At the DFT-r2SCAN level, rhombohedral Ba3LaTa3O12 (space group R3m) shows an energy above the hull (EAH) of 42 meV/atom, a cohesion energy of 6.92 eV per atom, a ρ of 8.08 g/cm³ and a formation energy per atom including spin-orbit coupling of -3.335 eV per atom. According to DFT-r2SCAN, MoTe (space group C2/m) has a cell volume per atom of 28.0 Å³/atom. At the DFT-r2SCAN level, hexagonal MgMoN2 (space group P63/mmc) shows a cell volume per atom of 9.6 Å³/atom. In experiments on it, the volume is 9.68 Å³/atom (298 K, diffraction). At the r2SCAN with HSE06 band edges level, a P vacancy in monoclinic KSi2P3 (space group C2/c) (site 8f at 0.15 0.32 0.82, in the growth that favours it most) shows an E_form (EF at midgap) of 1.94 eV.